When CP2Zr6 [C2/m] is calculated with DFT-r2SCAN, the atomic volume is 18 A^3/atom. We ran DFT-r2SCAN on BCu2Pt6 [Fm-3m] and found that its atomic volume is 14 A^3/atom. We ran r2SCAN+rVV10 on Ag3Rb3Sb2 [R-3m] and found that its atomic volume is 33 A^3/atom. When CaLa3O12Rh4 [Pm] is calculated with DFT-r2SCAN, the atomic volume is 12 A^3/atom. When niobium arsenide (NbAs) [Pnma] is calculated with DFT-r2SCAN, the atomic volume is 18 A^3/atom. In the lab, NbAs (I41md) shows a volume of 17.39 Å³/atom (diffraction). When CaPtSi [P4/nmm] is calculated with PET-OMat-S (machine-learned potential), the atomic volume is 21 A^3/atom. When BaIn3Zn [I-4m2] is calculated with DFT-r2SCAN, the atomic volume is 28 A^3/atom. We ran r2SCAN+rVV10 on ordered AlAs0.25P0.75 [P6_3mc] and found that its atomic volume is 21 A^3/atom.